In experiments on OSiSr3 (Pnma), the band gap is 0.84 eV (powder, diffuse reflectance). When orthorhombic inverse perovskite OSiSr$_3$ is calculated with GW (G0W0@r2SCAN), the calculated band gap is 0.94 eV.
When AmB$_4$O$_8$ (C2/c) is calculated with HSE06 hybrid DFT, the calculated band gap is 1.86 eV.
We ran r2SCAN+rVV10 on CuF2·2H2O (C2/m) and found that its electron density of states mass is 21 m_e, its effective density of conduction states at 300 K is 2.4e+21 per cm³, its distance to the next conduction band of its spin is 2.74 eV, its hole mass is 18 m_e, its hole density of states mass is 15 m_e and its effective density of valence states at 300 K is 1.5e+21 per cm³.
We ran r2SCAN meta-GGA on the O$_2$Sr (201) surface (Pnma) (O-terminated, with Sr beneath) and found that its tensile surface stress averaged over directions is 1.3 N/m.